DFT results

Within r²SCAN+rVV10, Cs₇Sn₂Cl₁₁ (Pmm2) is found to have a theoretical density of 4.00 g/cm^3, a decomposition energy (negative if stable) of 45 meV per atom and an E_coh per atom of 3.33 eV per atom.
Tl₂FeSe₂ (C2/m) was studied in r2SCAN, where its E_form equals -0.4 eV per atom.
Within r²SCAN+rVV10, Ag₃PSe₄ (Pmn2₁) is found to have an E_form of -0.1 eV per atom.
Within PET-OMAD-S (machine-learned potential), wurtzite InN (P63mc) is found to have a K0 of 129 GPa. Experiment gives it a bulk modulus of 139 GPa (wurtzite, from measured elastic constants).
A neutral Al-on-Ni antisite defect (Al_Ni) in NiAl₅ (Cmmm) (36-site supercell) was studied in PBE, where its average outward relaxation of the first-neighbor shell around the defect equals 0.066 Å and its largest host-atom relaxation distance equals 0.077 Å.
Within r²SCAN+U+rVV10, cubic perovskite potassium manganese chloride is found to have an E_form of -1.9 eV per atom. In experiments on KMnCl3 (phase not stated), the formation enthalpy is -223.4 kcal/mol (298 K, solution calorimetry).
Within r2SCAN, YPdSb₂ (P4/nmm) (spin polarisation off) is found to have an E_form of -0.9 eV per atom.
Within PBE, Ta₃N₄ (Pm-3m) (wavelength: 633, thickness: 20) is found to have a minimum plasma energy over polarizations of 7.54 eV, a photon-energy span of the optically clear window above the lowest-lying plasmon mode of 0.00 eV, an optical reflectivity at a wavelength of 633 nm of 15 %, a Q_LSP (−ε′/ε″) at 633 nm of 0.00, a L* of 66 and a colour coordinate a* of -14.
Ti₂AlB₂ (P6₃/mmc) was studied in r²SCAN+rVV10, where its E_form equals -0.8 eV per atom.
Li₂PtIn (F-43m) was studied in PET-OMAD-S (machine-learned potential) (remark: without LO-TO splitting), where its highest phonon wavenumber at q = 0 (without LO–TO splitting) equals 379 cm⁻¹.
Within r2SCAN, Ta₃Ni₆Si₂ (Im-3m) is found to have a theoretical density of 11.53 g/cm^3, a decomposition energy (negative if stable) of 69 meV per atom, an E_coh per atom of 6.04 eV per atom and a DOS(EF) of 0.68 per eV per atom.
GaAl₂N₃ (I4/mmm) was studied in PBEsol (remark: doubtful), where its lattice contribution to the c-axis thermal conductivity at 300 K equals 19.39 W/m-K.
CuScS2 (P3m1) was studied in an optimally tuned hybrid with spin-orbit coupling, where its computed band gap equals 2.2 eV. When it is measured, the band gap is 1.8 eV (optical absorption).
Within r²SCAN+rVV10, Ba₅SrC₁₂O₁₂N₁₂ (R3) is found to have an E_form of -1.4 eV per atom.
ordered Mg₀.₅Zn₀.₅O (P-6m2) (+0.8% strain applied along the [0001] axis) was studied in rigid-ion Morse (force field) (remark: without LO-TO splitting), where its highest phonon wavenumber at q = 0 (without LO–TO splitting) equals 620 cm⁻¹.
Within PBE, indium fluoride (R-3c) (remark: doubtful) is found to have a reciprocal of the direction-averaged inverse hole effective mass of 4.424 mₑ.
barium hexafluoroplumbate (R-3) was studied in r2SCAN, where its V/N equals 15 Å^3/atom. Measurements on BaPbF6 (R-3m) find a volume of 15.08 Å³/atom (diffraction).
Within PET-OMAD-S+D3(BJ) (machine-learned potential), a 2D sheet of B₄N₃P (R-3m) (layer count 3) is found to have a cleaving energy of 0.4 J m⁻².
Within optB86b-vdW, copper(I) iodide (P4/nmm) is found to have a theoretical density of 6.04 g/cm^3 and a decomposition energy (negative if stable) of 31 meV per atom. Measurements on CuI (marshite, F-43m) find a density of 5.67 g/cm³.
Within r2SCAN, RbMoO₃F (P2) is found to have a net spin moment of 0.0 Bohr magnetons per atom.
zinc selenide ((001) plane strained biaxially by +1.5%) was studied in PBE, where its reciprocal of the direction-averaged inverse hole effective mass equals 0.211 mₑ, its energy difference ΔE with respect to the unstrained lattice equals 2.085 meV per atom and its mean biaxial stress (tension positive) equals 1.067 GPa. Measurements on unstrained ZnSe (zincblende, F-43m) find a hole mass of 0.6 m_e (300 K).
A 2D sheet of gallium selenide (+1.5% in-plane biaxial strain) was studied in PBEsol+D3, where its minimum optical phonon frequency ω_min at the Γ point (imaginary modes negative) equals 54.61 cm⁻¹.
BiTaS₂ (P-6m2) was studied in r²SCAN+rVV10, where its width of the energy window where the principal components of Re ε differ in sign equals 0.56 eV, its CIELAB chroma equals 5, its L* equals 70, its colour coordinate a* equals 5, its b* color value (+ yellow, − blue) equals 1 and its integrated solar absorptance A_sol of an optically flat surface equals 46 %.
BaAl2SeI6 (P1) was studied in r²SCAN+rVV10, where its theoretical density equals 4.12 g/cm^3 and its E_coh per atom equals 3.29 eV per atom.